{"formula": "K₃As", "sg": "P6₃/mmc", "xc": "GGA-PBEsol", "lowest optical phonon at the zone centre (negative if imaginary) [cm⁻¹]": 47.24, "mean linear thermal expansion coefficient at 300 K [10⁻⁶/K]": 35.16, "thermal expansion coefficient across the c axis at 300 K [10⁻⁶/K]": 36.80, "thermal expansion coefficient along the c axis at 300 K [10⁻⁶/K]": 31.86, "mean Grüneisen parameter at 300 K": 1.343, "heat capacity at constant pressure at 300 K [J/(mol K)]": 102.16}
{"formula": "NbC", "sg": "P6̄m2", "xc": "PET-OMAD-S (machine-learned potential)", "lowest optical phonon at the zone centre (negative if imaginary) [cm⁻¹]": 440.0, "mean linear thermal expansion coefficient at 300 K [10⁻⁶/K]": 6.467, "thermal expansion coefficient across the c axis at 300 K [10⁻⁶/K]": 4.827, "thermal expansion coefficient along the c axis at 300 K [10⁻⁶/K]": 9.748, "mean Grüneisen parameter at 300 K": 1.748, "heat capacity at constant pressure at 300 K [J/(mol K)]": 39.46, "experiment": "NbC (B1 (NaCl), Fm-3m): linear thermal expansion coefficient = 6.6 10⁻⁶/K (MC_x); NbC (Fm-3m): heat capacity = 36.23 J/(mol K) (single crystal, 298 K); NbC (face-centred cubic, Fm-3m): linear thermal expansion coefficient = 6.65 10⁻⁶/K, linear thermal expansion coefficient = 6.84 10⁻⁶/K"}
{"formula": "Heusler ScAu₂In", "xc": "GGA-PBEsol", "lowest optical phonon at the zone centre (negative if imaginary) [cm⁻¹]": 72.80, "mean linear thermal expansion coefficient at 300 K [10⁻⁶/K]": 14.97, "mean Grüneisen parameter at 300 K": 2.484, "heat capacity at constant pressure at 300 K [J/(mol K)]": 101.36, "entropy at 298.15 K [J/(mol K)]": 186.56}
{"formula": "SrBi3", "sg": "Pm-3m", "xc": "GGA-PBEsol", "lowest optical phonon at the zone centre (negative if imaginary) [cm⁻¹]": 63.85, "mean linear thermal expansion coefficient at 300 K [10⁻⁶/K]": 23.48, "mean Grüneisen parameter at 300 K": 2.560, "heat capacity at constant pressure at 300 K [J/(mol K)]": 105.40, "entropy at 298.15 K [J/(mol K)]": 226.04}
{"formula": "wurtzite MgS", "xc": "PET-OMAD-S (machine-learned potential)", "lowest optical phonon at the zone centre (negative if imaginary) [cm⁻¹]": 79.17, "mean linear thermal expansion coefficient at 300 K [10⁻⁶/K]": 8.111, "mean Grüneisen parameter at 300 K": 0.822, "heat capacity at constant pressure at 300 K [J/(mol K)]": 44.34, "entropy at 298.15 K [J/(mol K)]": 53.58, "experiment": "MgS (Fm-3m): heat capacity = 45.6 J/(mol K) (298 K), standard entropy = 50.33 J/(mol K) (298.15 K); MgS (cubic, Fm-3m): linear thermal expansion coefficient = 14.6 10⁻⁶/K"}
{"formula": "w-BN", "case": "8 GPa", "xc": "GGA-PBEsol", "lowest optical phonon at the zone centre (negative if imaginary) [cm⁻¹]": 469.5, "mean linear thermal expansion coefficient at 300 K [10⁻⁶/K]": 1.446, "thermal expansion coefficient across the c axis at 300 K [10⁻⁶/K]": 1.436, "thermal expansion coefficient along the c axis at 300 K [10⁻⁶/K]": 1.466, "mean Grüneisen parameter at 300 K": 0.794, "heat capacity at constant pressure at 300 K [J/(mol K)]": 15.806, "experiment": "BN (w-BN (wurtzite), P63mc) at ambient pressure: heat capacity = 16.51 J/(mol K) (300 K); BN (wurtzite (w-BN), P63mc) at ambient pressure: linear thermal expansion coefficient = 2.7 10⁻⁶/K; BN (wurtzite, P63mc) at ambient pressure: linear thermal expansion coefficient = 2.3 10⁻⁶/K (in the basal plane, 300 K), linear thermal expansion coefficient = 2.7 10⁻⁶/K (along c, 300 K)"}
{"formula": "AgAl", "sg": "P-3m1", "xc": "GGA-PBEsol", "lowest optical phonon at the zone centre (negative if imaginary) [cm⁻¹]": 57.29, "mean linear thermal expansion coefficient at 300 K [10⁻⁶/K]": 18.70, "thermal expansion coefficient across the c axis at 300 K [10⁻⁶/K]": 19.68, "thermal expansion coefficient along the c axis at 300 K [10⁻⁶/K]": 16.74, "mean Grüneisen parameter at 300 K": 2.335, "heat capacity at constant pressure at 300 K [J/(mol K)]": 49.36}
{"formula": "SrGaSiH", "sg": "P3m1", "xc": "GGA-PBEsol", "lowest optical phonon at the zone centre (negative if imaginary) [cm⁻¹]": 130.7, "mean linear thermal expansion coefficient at 300 K [10⁻⁶/K]": 13.41, "thermal expansion coefficient across the c axis at 300 K [10⁻⁶/K]": 8.705, "thermal expansion coefficient along the c axis at 300 K [10⁻⁶/K]": 22.83, "mean Grüneisen parameter at 300 K": 1.186, "heat capacity at constant pressure at 300 K [J/(mol K)]": 75.96}
{"formula": "defect chalcopyrite ZnGa2S4", "sg": "I-4", "xc": "PET-OMAD-S (machine-learned potential)", "lowest optical phonon at the zone centre (negative if imaginary) [cm⁻¹]": 105.0, "mean linear thermal expansion coefficient at 300 K [10⁻⁶/K]": 7.339, "mean Grüneisen parameter at 300 K": 0.562, "heat capacity at constant pressure at 300 K [J/(mol K)]": 156.80, "entropy at 298.15 K [J/(mol K)]": 200.55, "experiment": "ZnGa2S4 (phase not stated): heat capacity = 164.6 J/(mol K) (300 K, smoothed values)"}
{"formula": "CaMg₂Bi₂", "sg": "P3̄m1", "case": "2 GPa", "xc": "GGA-PBEsol", "lowest optical phonon at the zone centre (negative if imaginary) [cm⁻¹]": 60.06, "mean linear thermal expansion coefficient at 300 K [10⁻⁶/K]": 12.65, "thermal expansion coefficient across the c axis at 300 K [10⁻⁶/K]": 11.10, "thermal expansion coefficient along the c axis at 300 K [10⁻⁶/K]": 15.77, "mean Grüneisen parameter at 300 K": 1.254, "heat capacity at constant pressure at 300 K [J/(mol K)]": 120.40}
{"formula": "GaAlSb₂", "sg": "P4̄m2", "xc": "GGA-PBEsol", "lowest optical phonon at the zone centre (negative if imaginary) [cm⁻¹]": 56.22, "mean linear thermal expansion coefficient at 300 K [10⁻⁶/K]": 5.076, "mean Grüneisen parameter at 300 K": 0.602, "heat capacity at constant pressure at 300 K [J/(mol K)]": 93.40, "entropy at 298.15 K [J/(mol K)]": 144.36}
{"formula": "ferroselite (FeSe₂)", "xc": "GGA-PBEsol", "lowest optical phonon at the zone centre (negative if imaginary) [cm⁻¹]": 149.4, "mean linear thermal expansion coefficient at 300 K [10⁻⁶/K]": 8.513, "mean Grüneisen parameter at 300 K": 1.513, "heat capacity at constant pressure at 300 K [J/(mol K)]": 68.25, "entropy at 298.15 K [J/(mol K)]": 76.59, "experiment": "heat capacity = 72.9 J/(mol K) (298.15 K, quoted from a thermodynamic data assessment), standard entropy = 86.91 J/(mol K) (298.15 K, evaluated compilation)"}
{"formula": "LiZnN", "sg": "F4̄3m", "xc": "GGA-PBEsol", "lowest optical phonon at the zone centre (negative if imaginary) [cm⁻¹]": 340.4, "mean linear thermal expansion coefficient at 300 K [10⁻⁶/K]": 13.51, "mean Grüneisen parameter at 300 K": 1.550, "heat capacity at constant pressure at 300 K [J/(mol K)]": 58.23, "entropy at 298.15 K [J/(mol K)]": 53.79}
{"formula": "HgZnSe₂", "sg": "R3m", "xc": "PET-OMAD-S (machine-learned potential)", "lowest optical phonon at the zone centre (negative if imaginary) [cm⁻¹]": 31.31, "mean linear thermal expansion coefficient at 300 K [10⁻⁶/K]": 4.249, "mean Grüneisen parameter at 300 K": 0.445, "heat capacity at constant pressure at 300 K [J/(mol K)]": 96.28, "entropy at 298.15 K [J/(mol K)]": 173.56}
{"formula": "β-Y₂Si₂O₇", "sg": "C2/m", "xc": "GGA-PBEsol", "lowest optical phonon at the zone centre (negative if imaginary) [cm⁻¹]": 111.5, "mean Grüneisen parameter at 300 K": 0.206, "heat capacity at constant pressure at 300 K [J/(mol K)]": 190.4, "entropy at 298.15 K [J/(mol K)]": 186.9}
{"formula": "defect chalcopyrite CdGa₂Te₄", "xc": "GGA-PBEsol", "lowest optical phonon at the zone centre (negative if imaginary) [cm⁻¹]": 49.46, "mean linear thermal expansion coefficient at 300 K [10⁻⁶/K]": 9.352, "mean Grüneisen parameter at 300 K": 0.668, "heat capacity at constant pressure at 300 K [J/(mol K)]": 169.82, "entropy at 298.15 K [J/(mol K)]": 306.67}